DFT results

Rh6 Sc5 Sn1 (Cmmm, orthorhombic) was studied in r²SCAN, where its reflectance at 450 nm equals 32 %, its reflectance at 550 nm equals 43 %, its reflectance at 633 nm equals 50 % and its reflectance at 650 nm equals 52 %.

Within LDA, Nb2 O1 S3 (Pm, monoclinic) is found to have a DOS within ~0.4 eV of E$_F$ of 0.514 states/eV per atom.

Within r2SCAN and HSE06, Li1 O3 (Imm2, orthorhombic) is found to have an electronic part of the relative permittivity (ε$_{el}$) of 2.86, a phonon contribution to the static permittivity of 4.76, an index of refraction (n) of 1.69, a Δn of 0.454, a R (below E$_g$) of 0.066 and an optical polarizability of 3.55 Å³ per formula unit.

Within r²SCAN, Cu1 Mg1 Rh2 (C2/m, monoclinic) is found to have an ε$_2$^inter(0.5 eV) of 58, an ε$_2$^inter(0.75 eV) of 54, an ε$_2$^inter(1 eV) of 54, an ε$_2$^inter(1.25 eV) of 38, an ε$_2$^inter(1.5 eV) of 28 and an ε$_2$^inter(2 eV) of 20.

Within r²SCAN, ZrSi2O6 (C2/c) is found to have an E(VB) − E(VB−1) of 0.01 eV.

Within r2SCAN+U, Li3 O6 Ti1 V2 (P$\bar{1}$, triclinic) is found to have a closest Ti–O contact distance of 1.95 Å, a closest V–O contact distance of 2.01 Å and a closest Li–O contact distance of 2.04 Å.

ordered CdTe$_{0.25}$Se$_{0.75}$ (Pmm2, orthorhombic) was studied in an optimally tuned hybrid with spin-orbit coupling, where its calculated energy gap equals 1.57 eV.

Ba1 Ge2 Pd9 (I4$_1$/amd, tetragonal) was studied in r²SCAN, where its maximum ρλ over the transport axes equals 25.8 ×10⁻¹⁶ Ω m².

Within PBEsol, S1 Zn1 (P6$_3$mc, hexagonal) (+2% equibiaxial strain in (0001)) is found to have a strain energy of 7.409 meV per atom and an average of the two in-plane principal stresses (tension taken as positive) of 3.015 GPa.

Within DSH, P1 Sb1 Si1 Zn1 (Cc, monoclinic) is found to have a calculated energy gap of 1.34 eV.

Within r2SCAN+rVV10 with HSE06 band edges, Al incorporated on the Ge sublattice in As4 Cd2 Ge1 Si1 (I$\bar{4}$, tetragonal) (at the allowed chemical potentials that minimize its formation energy) is found to have a defect formation energy at the valence band maximum (q = 0) of 0.62 eV and a defect formation energy at the valence band maximum (q = -1) of 0.64 eV.

Within r2SCAN+U, ZrMoO4 (C2/m) is found to have a closest Mo–O contact distance of 2.01 Å and a closest Zr–O contact distance of 2.10 Å.

Hf1 Nb2 Te6 (P$\bar{3}$1m, trigonal) was studied in r2SCAN+D3(BJ), where its average volume per atom equals 27.8 Å3/atom.

Ca3CuZn3 (C2/m) was studied in r²SCAN, where its maximum ρλ over the transport axes equals 35.1 ×10⁻¹⁶ Ω m².

Within r²SCAN, Au4 Ga1 Si3 Sr2 (P$\bar{4}$m2, tetragonal) is found to have a maximum ρλ over the transport axes of 17.8 ×10⁻¹⁶ Ω m².

L12 VRh$_3$ (uniaxial [001] strain of +2.4%) was studied in HISS, where its minimum optical phonon frequency ω$_{min}$ at the Γ point (imaginary modes negative) equals 112.6 1/cm.

C$_5$H$_4$CaN$_2$O$_5$ (P2$_1$/c, monoclinic) was studied in r2SCAN+rVV10, where its principal component of the electric field gradient at the calcium site equals -3.13 ×10²¹ V/m², its Ca quadrupolar asymmetry parameter η$_Q$ equals 0.50, its Ca quadrupolar coupling magnitude equals 3.09 MHz and its highest pure quadrupole resonance frequency of calcium equals 0.644 MHz.

Within r²SCAN, Cu1 O11 P4 (P$\bar{1}$, triclinic) is found to have an average volume per atom of 12.3 Å3/atom. As measured, Cu1 O11 P4 (P-1) has a volume of 12.28 Å³/atom (diffraction).

Within r2SCAN+SOC, Re1 Rh2 (Cmcm, orthorhombic) (+1% equibiaxial strain in (010)) is found to have an average volume per atom of 14.1 Å3/atom.

Within r2SCAN+rVV10, SnSb2Te3 (P-3m1) is found to have a crystal density of 6.47 g/cc, a ΔE vs. competing phases of 23 meV per atom, a cohesion energy of 2.91 eV per atom and an electronic density of states at the Fermi level N(E$_F$) of 0.50 per eV per atom.

Pt1 Sb1 Se1 (Pmn2$_1$, orthorhombic) was studied in r²SCAN, where its elastic constant C$_{11}$ equals 155 GPa, its elastic constant C$_{12}$ equals 82.7 GPa, its elastic constant C$_{13}$ equals 77.5 GPa, its elastic constant C$_{22}$ equals 146 GPa, its elastic constant C$_{23}$ equals 87.3 GPa and its elastic constant C$_{33}$ equals 170 GPa.

C2H12GaN2O11P3 (Cc) was studied in r2SCAN+rVV10, where its hull distance equals 28 meV per atom, its cohesion energy equals 4.50 eV per atom and its crystal density equals 2.39 g/cc.

Within r2SCAN+U and HSE06, F5 Fe1 Sr1 (P2$_1$/c, monoclinic) is found to have an electronic part of the relative permittivity (ε$_{el}$) of 2.36, a phonon contribution to the static permittivity of 7.82, an index of refraction (n) of 1.54, a Δn of 0.038, a R (below E$_g$) of 0.045 and an optical polarizability of 7.00 Å³ per formula unit.

Within PBEsol ΔSCF, scaled to measurement, Al4 Ba1 La4 Li10 O20 Si1 (Cm, monoclinic) is found to have an estimated energy of the first Ce³⁺ 4f–5d absorption band of 3.25 eV.